We ran BEEF-vdW on AgBa<sub>2</sub>PS (P6<sub>3</sub>/mmc) and found that its volume per atom is 29.6 A^3/atom. We ran r2SCAN+D4 on antimony(V) fluoride (P-1) and found that its density ρ is 4.28 g/cm3. We ran DFT-r2SCAN on fcc niobium dihydride (-1.2% uniaxial deformation along [001]) (remark: without LO-TO splitting) and found that its highest phonon wavenumber at q = 0 (without LO–TO splitting) is 1302 cm-1. We ran DFT-r2SCAN on Ca<sub>2</sub>NaHSiO<sub>4</sub> (P2<sub>1</sub>) and found that its density ρ is 2.55 g/cm3 and its cohesive energy is 5.21 eV/atom. We ran DFT-PBEsol on KO3Br (R3m) (at 1.5 GPa) (remark: without LO-TO splitting) and found that its highest phonon wavenumber at q = 0 (without LO–TO splitting) is 767 cm-1. When MnK<sub>4</sub>O<sub>4</sub>I (P3m1) is calculated with DFT-r2SCAN, the density ρ is 2.91 g/cm3, the E<sub>compound</sub> − E<sub>competing</sub> phases is 68 meV/atom and the cohesive energy is 3.72 eV/atom. When rock-salt LaSb (Fm-3m) is calculated with DFT (LDA), the volume per atom is 32.7 A^3/atom. In experiments on it, the volume is 33.93 Å³/atom (diffraction). We ran DFT-r2SCAN on W<sub>2</sub>SiP (P-6m2) and found that its E<sub>f</sub> is -0.26 eV/atom. We ran r2SCAN+U on oxyvanite (trivanadium pentoxide) and found that its maximum on-site magnetic moment is 1.39 Bohr magnetons, its magnetization is 0.71 T, its magnitude of the spin polarization at the Fermi level is 100 % and its energy of the lowest non-ferromagnetic order relative to the ferromagnetic state is 22.6 meV per magnetic atom. When V3O5 (P2/c) is measured, the ordered moment is 1.28 μB (for V, the largest among four V sites, at 1.5 K, by neutron diffraction, on a powder). When spinel cobalt rhodium oxide is calculated with BLYP, the largest single-site spin moment (m<sub>max</sub>) is 2.218 Bohr magnetons. Experimentally, it has an ordered moment of 3.11 μB (cubic spinel, for Co, 4 K, neutron powder diffraction). We ran r2SCAN+U on Mn<sub>2</sub>Na<sub>7</sub>Cl<sub>8</sub>F<sub>3</sub> (Cmcm) and found that its magnetization M is 0.00 μB per atom. When PtFeMn<sub>4</sub> (Cmmm) is calculated with DFT-r2SCAN, the maximum on-site magnetic moment is 3.80 Bohr magnetons, the magnetization is 0.00 T, the magnitude of the spin polarization at the Fermi level is 0.0 % and the energy of the lowest non-ferromagnetic order relative to the ferromagnetic state is -208 meV per magnetic atom. When TlAuCa (P-62m) is calculated with PET-OMAD, quasi-harmonic to first order, on a structure that the potential relaxed and DFT didn't, the average linear thermal expansion coefficient at 300 K (machine-learning potential) is 22.2 10⁻⁶/K, the linear thermal expansion coefficient along the a axis at 300 K from a machine-learning potential is 17.5 10⁻⁶/K, the b-axis CTE at 300 K (ML potential) is 17.5 10⁻⁶/K and the MLIP-predicted c-axis CTE at 300 K is 31.7 10⁻⁶/K. When hexagonal tungsten monocarbide (P-6m2) (under an applied pressure of 7.5 GPa) is calculated with DFT-PBEsol, the intrinsic resistivity at 300 K is 10.1 uOhm cm. Experiment gives WC (WC type, P-6m2) at ambient pressure a resistivity of 19.2 μΩ cm. We ran DFT-HSE06 on HfPbF<sub>6</sub> (P-31c) and found that its theoretical band-gap energy is 7.03 eV. We ran PBEsol, of the electrons alone, at long wavelengths on ScTlOF<sub>2</sub> (P4/mmm) and found that its refractive index n is 2.139 and its Δn is 0.136.